Computed values

## SrHfO$_{3}$ (strontium hafnium oxide) (Im$\bar{3}$)
HSE06 hybrid DFT results
calculated least direct gap: 5.74 eV
experiment: SrHfO3 (Pnma): band gap = 6.1 eV (film, spectroscopic ellipsometry)

## Bi$_{2}$InSe$_{4}$I (R3m)
r2SCAN meta-GGA results
calculated least direct gap: 1.22 eV

## orthorhombic Ba2SiO4 (Pnma)
HSE06 hybrid DFT results
calculated least direct gap: 6.42 eV

## BaGe$_{2}$Se$_{5}$ (Fd$\bar{3}$m)
HSE06 hybrid DFT results
calculated least direct gap: 2.36 eV

## hexagonal bismuth orthophosphate
r2SCAN meta-GGA results
calculated least direct gap: 5.00 eV

## LiIrS2 (P-3m1)
r2SCAN+rVV10 results
calculated least direct gap: 1.54 eV

## RbLiSiF6 (F-43m)
HSE06 hybrid DFT results
calculated least direct gap: 9.98 eV

## SrSeO$_{3}$ (strontium selenite) (Pnma)
r2SCAN meta-GGA results
calculated least direct gap: 4.83 eV

## Sm$_{2}$Bi$_{4}$O$_{9}$ (P2)
HSE06 hybrid DFT results
remark: 4f levels left out
calculated least direct gap: 2.14 eV

## CrOsAs$_{4}$ (P2/m)
HSE06 hybrid DFT results
calculated least direct gap: 0.57 eV

## BaFe4S7 (P1)
r2SCAN meta-GGA results
calculated least direct gap: 1.02 eV

## CsNa2VO4 (I-42m)
HSE06 hybrid DFT results
calculated least direct gap: 5.39 eV

## Tl2PbSnS4 (Cc)
r2SCAN+rVV10 results
calculated least direct gap: 1.52 eV

## RbKBi$_{2}$O$_{4}$ (C2)
r2SCAN meta-GGA results
calculated least direct gap: 2.31 eV

## NaCaVO$_{4}$ (Cmcm)
HSE06 hybrid DFT results
calculated least direct gap: 5.34 eV

## CuFeSeS (I2$_{1}$2$_{1}$2$_{1}$)
r2SCAN meta-GGA results
calculated least direct gap: 0.52 eV

## Li3MgZn2As3 (Imm2)
r2SCANh results
calculated least direct gap: 1.98 eV
density: 4.12 g/cm³
energy above competing phases: 13 meV/atom

## Rb$_{3}$LaBr$_{6}$ (R$\bar{3}$)
r2SCAN0 results
calculated least direct gap: 6.90 eV
density: 3.14 g/cm³
energy above competing phases: 41 meV/atom

## CsPb$_{2}$I$_{4}$Cl (I4/mcm)
HSE06 hybrid DFT results
calculated least direct gap: 3.50 eV

## RbNaBe$_{2}$F$_{6}$ (I4/mmm)
r2SCAN meta-GGA results
calculated least direct gap: 7.34 eV

## alphaII-oxovanadium(V) phosphate
HSE06 hybrid DFT results
calculated least direct gap: 3.70 eV

## K$_{2}$CuAuCl$_{6}$ (I4/m)
HSEsol results
calculated least direct gap: 1.07 eV
calculated band gap with spin-orbit coupling: 1.06 eV
density: 3.60 g/cm³
energy above competing phases: 41 meV/atom

## LiAgIn$_{2}$Te$_{4}$ (I$\bar{4}$)
HSE06 hybrid DFT results
calculated least direct gap: 1.64 eV

## Cs$_{2}$TeO$_{3}$ (caesium tellurite) (P$\bar{3}$)
r2SCAN meta-GGA results
calculated least direct gap: 4.03 eV

## RaFeO$_{3}$ (C2/m)
r2SCAN+U results
calculated least direct gap: 1.79 eV

## CuAsTe$_{2}$ (Cm)
HSE06 hybrid DFT results
calculated least direct gap: 0.11 eV
density: 5.97 g/cm³
energy above competing phases: 86 meV/atom

## Ge$_{2}$SeS$_{3}$ (C2)
HSE06 hybrid DFT results
calculated least direct gap: 3.47 eV

## YbZrO$_{3}$ (R3c)
r2SCAN meta-GGA results
calculated least direct gap: 0.62 eV

## Na$_{2}$TiO$_{3}$ (C2/c)
HSE06 hybrid DFT results
calculated least direct gap: 5.08 eV

## Li$_{2}$MgH$_{4}$ (Cmmm)
r2SCAN meta-GGA results
calculated least direct gap: 4.60 eV

## beta-barium fluorozirconate
HSE06 hybrid DFT results
calculated least direct gap: 8.77 eV

## BaTcO3 (P63/mmc)
r2SCAN meta-GGA results
calculated least direct gap: 1.47 eV